We ran VASP (PBEsol) on the Cu Σ5(310) STGB with Ta segregation and found that its grain-boundary energy γGB is 0.059 J/m², its E_seg is -1.22 eV per solute, its embrittling potency ΔE_emb is -1.01 eV per solute and its segregation energy of the least strongly bound solute atom is -1.22 eV.

When orthorhombic ordered Sn0.5Si0.5O2 (No. 65) (under biaxial strain of -2% in the (001) plane) is calculated with DFT-PBEsol, the lowest zone-center optical phonon frequency (negative if imaginary) is 120.5 1/cm, the average high-frequency dielectric constant is 4.008 and the zero-frequency electronic refractive index (directional average) is 2.002.

When a nanosheet of orthorhombic Sb2Se3 (antimony(III) selenide) (No. 62) (thickness 1 layer) is calculated with DFT (LDA), the surface EA is 4.60 eV. In experiments on Sb2Se3 (Pnma), the surface electron affinity is 4.15 eV.

We ran r²SCAN+U on trigonal MnO (manganese monoxide) (No. 143) and found that its largest atomic magnetic moment is 4.01 Bohr magnetons, its spontaneous magnetization is 0.00 T and its magnetic energy difference ΔE = E_other − EFM (lowest-energy other order) is -130.8 meV per magnetic atom. Experimentally, MnO (Fm-3m) has an ordered moment of 4.8 μB (for Mn).

We ran DFT-r2SCAN on monoclinic CsLaGeTe4 (No. 4) and found that its V/N is 40.6 Å³/atom.

When trigonal PbSiP (No. 164) is calculated with optB86b-vdW, the total magnetic moment per atom is 0.00 μB per atom.

We ran DFT-PBEsol on tetragonal Hf3VN4 (No. 123) and found that its electronic DOS in a window of about ±0.2 eV centered on the Fermi energy is 0.486 states/eV per atom, its spin polarization near the Fermi level is 25.42 %, its G_VRH is 160.4 GPa, its Hill-averaged Young's modulus is 407.1 GPa, its c11 is 527.6 GPa and its c12 is 260.1 GPa.

When Cs2In3Sb3Te (Cm) is calculated with r²SCAN+rVV10, the bulk modulus B is 19 GPa.

When KBaPS4 (Pnma) is calculated with DFT-HSE06, the calculated VBM–CBM gap is 3.29 eV.

We ran PET-OMAD-S (machine-learned potential) on HfTaNbC3 (I4mm) and found that its c44 is 121.5 GPa, its νH is 0.252, its speed of sound (longitudinal, polycrystalline) is 6.366 km/s, its polycrystalline transverse sound velocity is 3.665 km/s and its θD^el is 539.2 K.

We ran DFT-r2SCAN on LaEu2UN4 (Fmm2) and found that its density ρ is 9.22 g/cm³, its energy of cohesion is 5.60 eV/atom and its D(EF) is 0.57 per eV per atom.

When trigonal Bi2UO6 (bismuth uranate) (No. 164) is calculated with r²SCAN+rVV10, the V/N is 13.8 Å³/atom.

We ran DFT-r2SCAN on ZnSiSbAs (Cc) and found that its heat of formation is -0.13 eV/atom.

We ran r²SCAN+rVV10 on 1T-platinum diselenide and found that its V/N is 21.2 Å³/atom. As measured, it has a volume of 20.18 Å³/atom (diffraction).

When MgMnPN3 (Cc) is calculated with r²SCAN+rVV10, the heat of formation is -0.94 eV/atom.

We ran DFT-r2SCAN on CsLaAu4 (P6/mmm) and found that its total magnetic moment per atom is 0.00 μB per atom.

When hexagonal Hf2Zr3Ir3H (No. 193) is calculated with DFT-PBEsol, the direction-averaged CLTE (PBEsol, full QHA, T = 300 K) is 10.3 ×10⁻⁶ K⁻¹ and the degree of compensation of positive thermal expansion by NTE modes at T = 300 K, calculated with PBEsol is 0.0 %.

When tetragonal Sr3In2 (No. 139) is calculated with DFT-r2SCAN, the density ρ is 4.32 g/cm³, the formation energy with respect to competing phases is 33 meV/atom, the energy of cohesion is 2.49 eV/atom and the D(EF) is 0.51 per eV per atom.

When tetragonal NaAlSnS4 (No. 82) is calculated with r²SCAN+rVV10, the total magnetic moment per atom is 0.00 μB per atom.

When cubic TaWNbRu (No. 216) is calculated with DFT-PBEsol, the lowest zone-center optical phonon frequency (negative if imaginary) is 148.6 1/cm, the dimensionless electron–phonon coupling λel-ph is 0.422 and the 300 K electron mean free path is 13.63 nm.

When a neutral Si vacancy (site 10 of 11) in Ge3Si11 (Cm) (56-atom cell) is calculated with r²SCAN+rVV10, the calculated energy separation between the highest filled and lowest empty states is 0.000 eV.

When orthorhombic RbAuP (No. 64) is calculated with DFT-r2SCAN, the ε(0) is 9.9.

When cubic ScCoSb (No. 216) is calculated with DFT-r2SCAN, the density ρ is 6.60 g/cm³, the energy of cohesion is 4.38 eV/atom and the D(EF) is 1.055 per eV per atom.

When RbK2PdF5 (Pnma) is calculated with DFT-HSE06, the calculated VBM–CBM gap is 3.79 eV.

When the (11-20) surface of TiHfCN (R3m) (7.8 Å film) is calculated with DFT-PBE (remark: doubtful: it includes the strain energy of another functional's geometry), the surface energy is 3.18 J/m².

When rhombohedral Cs3Tl3WO6 (No. 146) is calculated with DFT-r2SCAN, the V/N is 21.7 Å³/atom.

We ran DFT-r2SCAN on Li4CeSi2 (R-3m) (temperature: 300) and found that its zero-doping thermoelectric power at 300 K common to the two scattering models is 357 uV/K.

We ran Tersoff (force field) on tetragonal ordered Ge0.75Si0.25 (No. 115) (+4.5% [001] uniaxial strain) and found that its strain-induced change in total energy is 15.22 meV/atom and its uniaxial stress (tension positive) is 4.965 GPa.

We ran DFT-r2SCAN on tetragonal CaN2 (calcium diazenide) (No. 139) and found that its frequency of the softest optical mode at the Brillouin-zone center is 278 1/cm and its highest Γ-point phonon frequency without LO–TO splitting is 1570 1/cm.

We ran DFT-r2SCAN on triclinic KCl3·2H2O (No. 2) and found that its density ρ is 1.84 g/cm³, its formation energy with respect to competing phases is 33 meV/atom and its energy of cohesion is 3.05 eV/atom.

When Fe2NiRh4Sn (I4/mmm) is calculated with DFT-r2SCAN, the density ρ is 10.46 g/cm³, the formation energy with respect to competing phases is 13 meV/atom, the energy of cohesion is 5.12 eV/atom and the D(EF) is 0.70 per eV per atom.

We ran optB88-vdW on tetragonal NaNbO2S (No. 123) (under 10 GPa pressure) (remark: doubtful) and found that its electron effective mass m* is 0.24 mₑ.